Computed values

ordered Ga0.25Al0.75As [P-3m1] by SevenNet-l3i5 (machine-learned potential) => lowest optical phonon at the zone centre (negative if imaginary) 47.24 cm⁻¹
MgSc2SiN4 [I-42m] by GGA-PBEsol => static permittivity 12
TlAsTeO6 [P312] by r²SCAN => electron mass (in the ab plane) 0.41 m_e, electron mass (along c) 0.40 m_e
Hf6InGaN [P3m1] by PET-OMat-S (machine-learned potential) => shear modulus (Hill average) 55.77 GPa, Young's modulus (Hill average) 145.2 GPa, elastic constant C11 201.6 GPa, elastic constant C12 90.28 GPa, elastic constant C13 77.94 GPa, elastic constant C33 202.2 GPa
Rb3AlO3 [C2/m], electrons by r2SCAN + spin-orbit coupling => highest power factor over relaxation time (300 K) 2.6 ×10¹⁰ W/(m K² s), highest power factor over relaxation time (600 K) 7.3 ×10¹⁰ W/(m K² s), highest power factor over relaxation time (900 K) 13 ×10¹⁰ W/(m K² s)
Ba4ZnCd [P4/nmm], 2 + 2 superlattice by GGA-PBEsol => energy of formation -0.2 eV/atom
CsKCd2OSe2 [Cm] by r2SCAN+D3(BJ) => energy of formation -1.2 eV/atom
Y6Ag5Sb [Immm] by r²SCAN => states at Fermi level with spin-orbit coupling 0.69 per eV per atom
Hf2RuPdSb2 [I-42d], positive charge carriers (holes) by HSE06 + spin-orbit coupling => Seebeck coefficient at 300 K (doping 1e+18 per cm³) 544 μV/K, Seebeck coefficient at 300 K (doping 1e+19 per cm³) 347 μV/K, Seebeck coefficient at 300 K (doping 1e+20 per cm³) 166 μV/K, Seebeck coefficient at 300 K (doping 1e+21 per cm³) 50 μV/K
AgAuSnO2 [C2/c] by DFT-LDA (remark: doubtful: it includes the strain energy of another functional's geometry) => energy of formation -0.7 eV/atom
NdFeO3 [Pnma] by r2SCAN+U => volume 12 Å³/atom; vs measured: volume 11.82 Å³/atom (293 K, diffraction)
Gd(SO4)Cl [P2_1/c] by r²SCAN => energy above hull 0.0 meV/atom, cohesive energy 5.16 eV/atom, density 4.68 g/cm³
KBaY(BO3)2 [R3m] by r²SCAN => field gradient Vzz (K) 3.55 ×10²¹ V/m², field gradient's asymmetry (K) 0.00, quadrupole coupling size (K) 5.18 MHz, highest NQR line (K) 2.59 MHz, field gradient Vzz (Ba) 11.2 ×10²¹ V/m², field gradient's asymmetry (Ba) 0.00
Ba7Ga4As9 [Pmmn] by r2SCAN+rVV10 => shear modulus 22.2 GPa, Young's modulus 56.9 GPa, Poisson ratio 0.28, density 5.42 g/cm³, hydrostatic bulk modulus 42.5 GPa, universal anisotropy index 0.63; vs measured: density 5.4 g/cm³ (orthorhombic, single crystal, calculated from X-ray cell)
Y2Rh2Ir3B4 [Fmmm] by r²SCAN => field gradient Vzz (Y) 7.52 ×10²¹ V/m², field gradient's asymmetry (Y) 0.61, field gradient Vzz (Rh) -3.68 ×10²¹ V/m², field gradient Vzz (B) 1.08 ×10²¹ V/m², field gradient's asymmetry (B) 0.78
Ca2AgAu4Al3 [P-4m2] by r²SCAN => width of hyperbolic range 0.00 eV, mean interband ε2 from 800 to 2500 nm 40
BaSrMg2F8 [I-4], at 300 K by r²SCAN => cubic forces at classical thermal displacements percent of harmonic 22, four phonon percent of heat carrying phonons scattering 13, tunnelling percent of conductivity 39
Co7Sn8 [P2/m] by r²SCAN => elastic constant (C11) 201 GPa, elastic constant (C12) 85.0 GPa, elastic constant (C13) 64.1 GPa, elastic constant (C22) 200 GPa, elastic constant (C23) 80.6 GPa, elastic constant (C33) 175 GPa
NaIn [Fd-3m], holes by HSE06 + spin-orbit coupling => highest power factor over relaxation time (300 K) 0.50 ×10¹⁰ W/(m K² s), highest power factor over relaxation time (600 K) 1.3 ×10¹⁰ W/(m K² s), highest power factor over relaxation time (900 K) 1.5 ×10¹⁰ W/(m K² s)
BeSiSb2 (103) [I-42d] by r²SCAN (remark: may be polar) => surface energy 0.9 J/m2
In(101) bonded to BN(110) (zinc blende structure) by r2SCAN+rVV10 => spacing 2.72 Å
ZrTi4N6 [Cmcm] by GGA-PBEsol => superconducting gap 2.0 meV, gap spread 51 %, London penetration depth 81 nm, coherence length 19 nm, Sommerfeld coefficient with phonon enhancement 17 mJ/(K² mol of formula units), states of both spins at Fermi level 0.36 per eV per atom
YMnGeO5 [C2/c] by r²SCAN => largest atomic moment 3.17 μB, magnetisation 0.00 T, lead of parallel spins over the best other order -6 meV per magnetic atom
Y6WO12 [R-3] by GGA-PBEsol (remark: doubtful) => mean electron mass 5.25 m_e